Computed values

ordered In0.75Ga0.25Se (Pm, monoclinic) by r2SCAN+D3(BJ) → mean electron effective mass 0.11 electron masses
PtK2C2 (P-3m1, trigonal) by PW91 → mean electron effective mass 0.27 electron masses
zinc-blende BP (F-43m), -3% biaxial strain in the (111) plane by PBEsol+D3(BJ) → mean electron effective mass 0.34 electron masses [experimental value: unstrained BP (zincblende, F-43m): electron mass = 0.67 m_e (300 K)]
otavite (cadmium carbonate) by r2SCAN → mean electron effective mass 0.59 electron masses
B2NP (I-42d, tetragonal), under biaxial strain of +0.5% in the (110) plane by GLLB-SC (remark: doubtful) → mean electron effective mass 0.36 electron masses
CdCaAsBr (Pmm2, orthorhombic) by revTPSS → mean electron effective mass 0.24 electron masses
double perovskite cesium sodium yttrium chloride by r2SCAN → mean electron effective mass 1.46 electron masses
ZrSe3 (P21/m) by r2SCAN, without spin-orbit coupling → mean electron effective mass 0.32 electron masses
Li3Sb (lithium antimonide) (Fm-3m, cubic), [001], [110] shear strain component = +1.8% by GLLB-SC (remark: doubtful: differences from other cells or methods may come from unequal k-meshes, smearings or other settings) → mean electron effective mass 0.36 electron masses
Na2HgO2 (I4/mmm), -3% biaxial strain in the (001) plane by PBE+D3(BJ) (remark: doubtful) → mean electron effective mass 0.62 electron masses
zinc-blende ZnO, under 3 GPa by PBEsol → mean electron effective mass 0.12 electron masses [experimental value: ZnO (hexagonal (C6v), P63mc) at ambient pressure: electron mass = 0.28 m_e (single crystal)]
GaInCu2O4 (C2/m, monoclinic), under 2.5 GPa by PBEsol → mean electron effective mass 0.47 electron masses
cuprite copper(I) oxide, under 16 GPa by PBEsol → mean electron effective mass 0.12 electron masses [experimental value: Cu2O (Pn-3m) at ambient pressure: electron mass = 0.99 m_e]
AlBP2 (P-4m2, tetragonal), same cell size and shape as GaBP2 by PBE → mean electron effective mass 0.40 electron masses
Li2MoO4 (lithium molybdate) (Fd-3m, cubic) by RPBE → mean electron effective mass 2.61 electron masses
antifluorite sodium telluride by PBEsol+D3 → mean electron effective mass 0.22 electron masses
NaNCO (R3m, rhombohedral), +1.5% equibiaxial strain in (0001), other strain components zero by PBEsol → mean electron effective mass 0.65 electron masses
ordered Ga0.25Al0.75As (P-43m, cubic) by PBEsol → mean electron effective mass 0.14 electron masses
hexagonal zinc sulphide, under biaxial strain of +2% in the (0001) plane by revPBE+D3(BJ) → mean electron effective mass 0.18 electron masses [experimental value: unstrained ZnS (P63mc): electron mass = 0.28 m_e (experimental value quoted from Madelung's 1992 compilation)]
TiHfPb2O6 (P4/mmm, tetragonal) by PBE (remark: doubtful) → mean electron effective mass 0.28 electron masses
ordered Ge0.5Si0.5C (P-4m2, tetragonal), -0.5% [001] uniaxial strain by revPBE+D3(BJ) → mean electron effective mass 0.29 electron masses
AlB3N4 (Pmm2, orthorhombic), under 1.5 GPa by GFN1-xTB (tight binding) (remark: doubtful: it relaxed to a cell whose proportions differ from the given one's by over 8%) → mean electron effective mass 1.22 electron masses
ScLuSi2O7 (C2, monoclinic), +3% equibiaxial strain in (001), other strain components zero by vdW-DF-cx → mean electron effective mass 2.38 electron masses
GaGeTe (gallium germanium telluride) (R-3m, rhombohedral) by r2SCAN+D4 → mean electron effective mass 0.19 electron masses
half-Heusler VCoSn (F-43m) by LDA (VWN) → mean electron effective mass 0.39 electron masses
rutile magnesium fluoride, +1% [001] uniaxial strain by LAK → mean electron effective mass 0.52 electron masses
CaF2 (calcium fluoride) (Fm-3m, cubic), -3% equibiaxial strain in (001), other strain components zero by PBEsol → mean electron effective mass 0.55 electron masses
PbGeTeO6 (P312, trigonal) by r2SCAN → mean electron effective mass 0.45 electron masses
2H-tin disulfide, under biaxial strain of -1% in the (0001) plane by LDA (VWN) → mean electron effective mass 0.36 electron masses
CaSr4BaO6 (Pmmm, orthorhombic) by r2SCAN → mean electron effective mass 0.57 electron masses
GaGeSe (R-3m, rhombohedral) by r2SCAN+rVV10 → mean electron effective mass 0.11 electron masses
Al2InP2As (I-4m2, tetragonal) by mBJ (remark: doubtful) → mean electron effective mass 0.38 electron masses